Simulation summary

Q: What does r2SCAN0 give for bismuth oxyselenide (space group #139) (structure from r2SCAN relaxation)?
A: The calculated Eg^dir is 3.03 eV.

Q: What does r2SCAN+rVV10 with HSE06 band edges give for a cubic ScPtSb(110)/cubic KBr(100) heterostructure?
A: The valence-band offset (ScPtSb minus KBr) is 4.24 eV and the conduction-band offset (ScPtSb minus KBr) is -0.495 eV.

Q: What does r2SCAN meta-GGA give for Zn5Fe5GaGeS16 (space group P1)?
A: The heat of formation is -0.65 eV/atom.

Q: What does HSE06 hybrid DFT give for Sr3CuNb2O9 (space group C2/m)?
A: The calculated Eg^dir is 4.14 eV.

Q: What does r2SCAN meta-GGA give for MoCr2Ga (space group Ama2)?
A: The stiffness coefficient c11 is 305 GPa, the stiffness coefficient c12 is 50.3 GPa, the stiffness coefficient c13 is 49.5 GPa, the stiffness coefficient c22 is 270 GPa, the stiffness coefficient c23 is 80.1 GPa and the stiffness coefficient c33 is 246 GPa.

Q: What does r2SCAN meta-GGA give for RhTa8 (space group #139)?
A: The superconducting pairing gap is 0.20 meV, the relative width of the superconducting gap distribution is 43 %, the London length λL is 48 nm, the coherence length is 320 nm, the electronic heat capacity coefficient renormalised by electron-phonon coupling is 25 mJ/(K² mol of formula units) and the Fermi-level density of states g(EF) summed over spin is 0.77 per eV per atom.

Task: estimate the HSE06 + spin-orbit coupling result for hole-type charge carriers in AuTe2Cl (space group #63).
Answer: S at carrier concentration 1e+19 cm⁻³ and T = 600 K 11 μV K⁻¹ and S at carrier concentration 1e+20 cm⁻³ and T = 600 K 31 μV K⁻¹

Task: estimate the B1WC result for Al2GaAs3 (space group #119) (external pressure of 3 GPa).
Answer: calculated electronic band gap 2.05 eV

Task: estimate the r2SCAN+rVV10 result for Sn5AuSe4 (space group #139).
Answer: rigidity modulus 25 GPa and Young's modulus 66 GPa

Task: estimate the r2SCAN+U+rVV10 result for Mn9Co4O26 (space group #150).
Answer: sliding energy barrier 0.23 meV Å⁻² and interlayer slip barrier (harder-to-shear interface if there are two) 0.27 meV Å⁻²

Q: What does HSE06 hybrid DFT give for Ga5InSb6 (space group #156)?
A: The mean atomic volume is 29.9 Å³ per atom.

Task: estimate the r2SCAN meta-GGA result for SnCu4P10 (space group #160).
Answer: highest polar longitudinal optical phonon frequency 494 cm-1

Q: What does r2SCAN meta-GGA give for LaMn2Si2 (space group Imma)?
A: The maximum integrated spin magnetization within an atomic sphere is 3.69 μ_B.
When LaMn2Si2 (I4/mmm) is measured, the ordered moment is 2.74 μB (for Mn, 4.2 K, neutron powder diffraction).

Task: estimate the rev-vdW-DF2 result for anti-CdI2-type dititanium monoxide.
Answer: mean atomic volume 12.1 Å³ per atom

Q: What does r2SCAN meta-GGA give for Ni4EuB (space group #191)?
A: The electric field gradient Vzz at B is -0.46 ×10²¹ V/m², the electric field gradient asymmetry η at the boron nucleus is 0.00, the size of the B NMR quadrupolar coupling CQ is 0.447 MHz and the highest NQR transition frequency for B is 0.224 MHz.

Q: What does HSE06 hybrid DFT give for the TiGeO4(100) surface (space group #12) (4.7 Å slab)?
A: The calculated smallest valence-to-conduction band gap at the same k-point is 3.794 eV.

Q: What does r2SCAN+rVV10 give for HgCu2K2Cl6 (space group #12)?
A: The hull distance is 53 meV atom⁻¹, the cohesive energy is 2.97 eV/atom, the calculated density is 3.65 g/cm³ and the SOC-corrected formation energy is -1.261 eV/atom.

Q: What does HSE06 hybrid DFT give for the Al2CoMn2B2(100) surface (space group #65) (5.7 Å slab)?
A: The calculated electronic band gap is 0.00 eV.

Q: What does r2SCAN meta-GGA give for Al8PdIr2 (space group #71)?
A: The σ_abs/V for a small spherical nanoparticle in water at λ = 400–700 nm is 13 μm²/μm³ and the σ_abs/V for a small spherical nanoparticle in water at λ = 700–1350 nm is 4.8 μm²/μm³.

Q: What does HSE06+D3(BJ) give for CH4N2Se (space group #129)?
A: The calculated smallest valence-to-conduction band gap at the same k-point is 4.778 eV.

Task: estimate the HSE06 + spin-orbit coupling result for Ag3PSe4 (space group #121).
Answer: intrinsic σ/τ at 900 K 0.0039 ×10¹⁸ per Ω m s

Task: estimate the r2SCANh result for TiNa8Sb4 (space group #227).
Answer: mean atomic volume 29.8 Å³ per atom

Q: What does r2SCAN meta-GGA give for V2NbSi6 (space group #21)?
A: The interband part of Im ε(ω) at a photon energy of 0.5 eV is 27, the interband part of Im ε(ω) at a photon energy of 0.75 eV is 16, the interband part of Im ε(ω) at a photon energy of 1 eV is 14, the interband part of Im ε(ω) at a photon energy of 1.25 eV is 14, the interband part of Im ε(ω) at a photon energy of 1.5 eV is 20 and the interband part of Im ε(ω) at a photon energy of 2 eV is 23.

Task: estimate the LDA+SOC result for β-Sn (space group I41/amd) (+1% uniaxial strain along [001]).
Answer: calculated electronic band gap 0.00 eV
In the lab, unstrained Sn (I41/amd) shows a band gap of 0 eV (a metal, no gap).